Q: What does GGA-PBEsol give for hexagonal AgC₂ISc₄ (P6̄m2)?
A: The intrinsic resistivity at 300 K is 58.0 μΩ-cm.

Task: estimate the the study of a defect (r2SCAN+rVV10, against HSE06's band edges) result for an interstitial H atom in tetragonal CsNaS (P4/nmm).
Answer: defect formation enthalpy at mid-gap E_F under the growth conditions most favourable to the defect 1.58 eV

Q: What does r²SCAN give for CuNi2O3 (P3121)?
A: The maximum magnetic moment on an individual atom is 1.53 μ_B, the μ_0M is 0.00 T and the energy by which FM order is favored over the best competing order is -47 meV per magnetic atom.

Q: What does r²SCAN give for rhombohedral Ag₃K₃Sb₂ (R3̄m)?
A: The ρ is 4.57 g/cm3, the signed distance to the hull of all other phases (positive above) is -30 meV per atom and the cohesive energy (E_coh) is 2.46 eV/atom.

Task: estimate the r²SCAN result for monoclinic F₈IrPt (P2).
Answer: ρ 6.91 g/cm3, signed distance to the hull of all other phases (positive above) 20 meV per atom and cohesive energy (E_coh) 3.47 eV/atom

Task: estimate the GGA-PBE result for CuTaMo2S6 (P63/mcm).
Answer: net spin moment 0.00 Bohr magnetons per atom

Q: What does r2SCAN+rVV10 give for hexagonal NaNbTe₂ (P6̄m2)?
A: The atomic volume is 25.4 Å3/atom.

Q: What does rev-vdW-DF2 give for an atomically thin sheet of tetragonal GeSb₂Zn (P4̄m2) (2 monolayers)?
A: The cleavage energy is 0.60 J/m².

Task: estimate the derived from HSE06 and from r2SCAN's bands fitted to HSE06's (with spin-orbit coupling) result for calcite-type BInO₃ (temperature: 300, bands: hse06, carriers: holes, doping: 19).
Answer: computed band gap in the presence of spin-orbit coupling 4.70 eV
Measurements on it find a band gap of 5.4 eV (powder).

Q: What does r²SCAN give for cubic NNa₉S₃ (Pm3̄m)?
A: The net spin moment is 0.00 Bohr magnetons per atom.

Q: What does HSE give for CuNbCl6 (R3)?
A: The computed E_g is 1.83 eV.

Task: estimate the HSE result for orthorhombic HfNa₂Se₃ (Fddd).
Answer: computed E_g 2.39 eV

Q: What does r2SCAN+rVV10 give for tetragonal Cl₂RbTl (P4/mmm)?
A: The ρ is 5.29 g/cm3, the signed distance to the hull of all other phases (positive above) is 4 meV per atom and the cohesive energy (E_coh) is 3.20 eV/atom.

Task: estimate the LDA result for an atomically thin sheet of tetragonal O₂PbSn (P4mm) (3 monolayers).
Answer: cleavage energy 0.70 J/m²

Q: What does DD-RSH-CAM with spin-orbit coupling give for tetragonal AgInSiTe₄ (I4̄)?
A: The computed DD-RSH-CAM direct–fundamental gap difference E_g,dir − E_g is 0.00 eV.

Q: What does LDA give for orthorhombic CaO₃Ti (Pnma)?
A: The ρ is 4.23 g/cm3.
As measured, it has a density of 4.03 g/cm³ (perovskite, 293 K).

Task: estimate the PET-OMAD-S (machine-learned potential) result for Nb (pressurized to 6 GPa).
Answer: atomic volume 16.9 Å3/atom
In experiments on Nb (Im-3m) at ambient pressure, the volume is 18.56 Å³/atom (diffraction).

Task: estimate the r2SCAN+rVV10 result for orthorhombic FFeNiO₂ (Pnma).
Answer: computed lowest direct bandgap 1.25 eV

Task: estimate the r²SCAN result for orthorhombic AuYbZn (Pnma).
Answer: ρ 11.85 g/cm3, signed distance to the hull of all other phases (positive above) -36 meV per atom, cohesive energy (E_coh) 3.03 eV/atom and DOS(E_F) 0.77 per eV per atom

Q: What does r2SCAN+rVV10 give for rhombohedral AcAlF₆ (R3̄)?
A: The ρ is 6.43 g/cm3, the signed distance to the hull of all other phases (positive above) is -9 meV per atom and the cohesive energy (E_coh) is 5.89 eV/atom.

Task: estimate the GGA-PBEsol result for Pt (Fm-3m).
Answer: e-ph coupling constant 0.549 and mean free path of electrons at 300 K 5.828 nm
When it is measured, the electron–phonon coupling constant is 0.6 (empirical, from tunnelling, Tc and specific heat).

Task: estimate the GGA-PBEsol result for hcp Y (P63/mmc) (at 4.5 GPa).
Answer: computed E_g 0.00 eV
Experimentally, Y (α, P63/mmc) at ambient pressure has a band gap of 0 eV (a metal, no gap).

Task: estimate the r²SCAN result for rhombohedral ClLi₂P₃W₂ (R3̄m).
Answer: formation energy per atom -0.74 eV/atom

Q: What does r²SCAN give for AlB2-type TiB2 (P6/mmm) (+2.4% uniaxial strain along [1-100]) (remark: without LO-TO splitting)?
A: The ω_max(Γ) is 870 cm-1.